DFT results

Within DFT-r2SCAN, filled skutterudite GdFe₄P₁₂ is found to have a volume of 13.8 Å³ per atom. Experiment gives GdFe4P12 (Im-3) a volume of 13.93 Å³/atom (diffraction).

Within DFT-r2SCAN, ScAu5 (Cmmm) is found to have a volume of 17.9 Å³ per atom.

Within DFT-HSE06, ordered Sc₀.₂₅Al₀.₇₅N (Pmn2₁, #31) is found to have a volume of 11.2 Å³ per atom.

Within DFT-r2SCAN, VCu₂ (Cmme, #67) is found to have a volume of 12.1 Å³ per atom.

Within DFT-r2SCAN, GeSb₂Te (R3m, #160) is found to have a volume of 31.9 Å³ per atom.

Within DFT-r2SCAN, FeBe₃ (Pm3̄m, #221) is found to have a volume of 8.5 Å³ per atom.

Ti6CuSe2 (P-62m) was studied in DFT-r2SCAN, where its volume equals 15.7 Å³ per atom.

CmZn3As3 (R-3) was studied in DFT-r2SCAN, where its volume equals 21.7 Å³ per atom.